Crystal  Space group  Case  Method  Remark  Result  expt.
CoRh3Si8  #221  -  r2SCAN  -  mean linear thermal expansion coefficient at 300 K 8.096 10⁻⁶/K; mean Grüneisen parameter at 300 K 1.649; heat capacity at constant pressure at 300 K 266.3 J/(mol K); entropy at 298.15 K 293.8 J/(mol K)  -
Be2GeSiP4  #82  -  a learned potential, harmonic, on a structure that the potential relaxed and DFT didn't  -  ratio of the lowest phonon gap's upper edge to its lower (1 if there is no gap) by a learned potential 1.13; zero-point energy by a learned potential 68.5 meV per atom; vibrational entropy at 298 K by a learned potential 139.2 J/(mol K)  -
Ni4HgSb  #12  -  PBEsol+DMFT  -  electronic heat capacity coefficient γ 15.030 mJ/(mol K²)  -
Sc2Te  Pnma  -  r2SCAN, harmonic  -  vibrational entropy at 298 K by r2SCAN 102.9 J/(mol K); highest phonon at Γ without the LO shift by r2SCAN 246 cm⁻¹; most imaginary phonon (negative, or 0 if there is none) by r2SCAN 0 cm⁻¹; lowest optical phonon at Γ (negative if imaginary) by r2SCAN 42 cm⁻¹; mean phonon frequency by r2SCAN 159 cm⁻¹; zero-point energy by r2SCAN 29.5 meV per atom  -
Ba2NiAl  #160  -  PBEsol+DMFT  -  electronic heat capacity coefficient γ 12.720 mJ/(mol K²)  -
Ba4InO  Cmcm  -  r2SCAN+rVV10  -  energy above hull 27 meV/atom; cohesive energy 3.57 eV/atom; states at Fermi level 0.20 per eV per atom; unenhanced Sommerfeld coefficient 2.82 mJ/(mol K²); density 5.16 g/cm³  -
Zr3Ti3GaSb2  #189  -  PBEsol+DMFT  -  electronic heat capacity coefficient γ 8.604 mJ/(mol K²)  -
V2CSb  P63/mmc  +3% biaxial strain in the (0001) plane  PBEsol+DMFT  -  electronic heat capacity coefficient γ 13.440 mJ/(mol K²)  -
LuRuZn4  #216  -  PBEsol+DMFT  -  electronic heat capacity coefficient γ 12.594 mJ/(mol K²)  -
CuGa2 in which zinc replaces 1 of 7 copper atoms  -  -  r2SCAN  -  volume change on forming from the elements -7.94 %; heat of formation -0.0566 eV/atom; energy above competing phases 0.013 eV/atom  -
Rb4ZnSb2  #166  -  r2SCAN+rVV10  -  vibrational entropy (50 K) 101.5 J/(mol K); vibrational entropy (100 K) 198.8 J/(mol K); vibrational entropy (200 K) 311.5 J/(mol K); vibrational entropy (298 K) 379.4 J/(mol K); vibrational entropy (600 K) 500.5 J/(mol K); vibrational entropy (1000 K) 589.4 J/(mol K)  -
CdO  P42/mnm  -  PET-OMAD-S (machine-learned potential)  -  lowest optical phonon at the zone centre (negative if imaginary) 29.83 cm⁻¹; mean linear thermal expansion coefficient at 300 K 0.238 10⁻⁶/K; mean Grüneisen parameter at 300 K 0.028; heat capacity at constant pressure at 300 K 42.86 J/(mol K); entropy at 298.15 K 60.30 J/(mol K)  CdO (Fm-3m): heat capacity 43.43 J/(mol K), standard entropy 54.8 J/(mol K) (298.15 K, evaluated compilation); CdO (NaCl type, Fm-3m): linear thermal expansion coefficient 13.2 10⁻⁶/K (mean coefficient on heating, labelled alpha-1000)
Hf2ZrGe2  P4/mbm  -  r2SCAN, harmonic, at constant volume  -  harmonic heat capacity at 298 K by r2SCAN 118.5 J/(mol K)  -
a-Si0.5B0.35P0.15O1.9  -  -  r2SCAN+rVV10  a learned potential made the glass  vibrational entropy at 300 K 1.65 k_B per atom; zero-point energy 113 meV/atom  -
marcasite-type OsSb2  -  element: Sb  PBEsol, harmonic, at constant volume  -  harmonic heat capacity at 298 K by PBEsol 71.1 J/(mol K)  -
LaPTe  P21/m  -  r2SCAN+rVV10  -  energy above hull 83 meV/atom; cohesive energy 4.83 eV/atom; states at Fermi level 0.26 per eV per atom; unenhanced Sommerfeld coefficient 1.86 mJ/(mol K²); density 6.01 g/cm³; formation energy with spin-orbit coupling -1.406 eV/atom  -
CuAlS2  P-4m2  -  r2SCAN  -  mean linear thermal expansion coefficient at 300 K 7.302 10⁻⁶/K; mean Grüneisen parameter at 300 K 1.002; heat capacity at constant pressure at 300 K 86.96 J/(mol K); entropy at 298.15 K 105.60 J/(mol K)  -
Ba2Cu3P4  #72  -  r2SCAN  -  energy above hull 0.0 meV/atom; cohesive energy 3.99 eV/atom; states at Fermi level 0.28 per eV per atom; unenhanced Sommerfeld coefficient 6.03 mJ/(mol K²); density 5.47 g/cm³  -
a-Ta0.5Ti0.42Nb0.08O2.29  -  -  r2SCAN+rVV10  a learned potential made the glass  vibrational entropy at 300 K 2.31 k_B per atom; zero-point energy 73.0 meV/atom  -
Y2ZnAl  #123  -  r2SCAN  -  energy above hull 3 meV/atom; cohesive energy 3.76 eV/atom; states at Fermi level 0.52 per eV per atom; unenhanced Sommerfeld coefficient 4.84 mJ/(mol K²); density 4.87 g/cm³  -
scheelite-type ThGeO4  -  -  r2SCAN  -  isochoric heat capacity (50 K) 18.0 J/(mol K); isochoric heat capacity (100 K) 48.6 J/(mol K); isochoric heat capacity (200 K) 90.6 J/(mol K); isochoric heat capacity (298 K) 113.4 J/(mol K); isochoric heat capacity (600 K) 138.0 J/(mol K); isochoric heat capacity (1000 K) 145.2 J/(mol K)  -
Zr3Ta3FeGa2  #189  -  r2SCAN  -  energy above hull 70 meV/atom; cohesive energy 6.00 eV/atom; states at Fermi level 0.70 per eV per atom; unenhanced Sommerfeld coefficient 14.76 mJ/(mol K²); density 10.29 g/cm³; formation energy with spin-orbit coupling -0.303 eV/atom  -
LaRuFeP2  #119  -  PBEsol+DMFT  -  electronic heat capacity coefficient γ 7.710 mJ/(mol K²)  -
WMo3  #10  -  r2SCAN  -  isochoric heat capacity (50 K) 17.2 J/(mol K); isochoric heat capacity (100 K) 56.4 J/(mol K); isochoric heat capacity (200 K) 85.2 J/(mol K); isochoric heat capacity (298 K) 92.8 J/(mol K); isochoric heat capacity (600 K) 98.0 J/(mol K); isochoric heat capacity (1000 K) 99.2 J/(mol K)  -